{"compound": "VNbLaSi2C", "space_group": "P4/mmm", "system": "at 15 GPa", "method": "PBEsol", "a-axis length [Å]": 4.067, "cell length c [Å]": 21.70, "ρ [g/cm^3]": 6.492, "mean NN distance [Å]": 2.237, "shortest C–X distance (X in the first shell) [Å]": 2.034, "maximum first-shell C–neighbour separation r_max [Å]": 2.046}
{"compound": "Bi12GeO20", "space_group": "I23", "method": "r2SCAN+rVV10", "a-axis length [Å]": 10.113, "experimental value": "a = 10.146 Å (body-centred cubic)"}
{"compound": "Li14P2N6O3", "space_group": "P-3", "method": "r²SCAN", "a-axis length [Å]": 5.622, "cell length c [Å]": 7.951, "ρ [g/cm^3]": 2.221, "mean NN distance [Å]": 1.851, "shortest O–X distance (X in the first shell) [Å]": 1.751, "maximum first-shell O–neighbour separation r_max [Å]": 1.998, "experimental value": "a = 5.688, c = 8.085 Å (powder X-ray diffraction)"}
{"compound": "Fe2MnPd", "space_group": "Fm-3m", "system": "at 10 GPa", "method": "PBEsol", "remark": "doubtful", "a-axis length [Å]": 5.729, "ρ [g/cm^3]": 9.647, "mean NN distance [Å]": 2.481, "shortest Pd–X distance (X in the first shell) [Å]": 2.481, "maximum first-shell Pd–neighbour separation r_max [Å]": 2.481, "dilatation ΔV/V [%]": -5.052}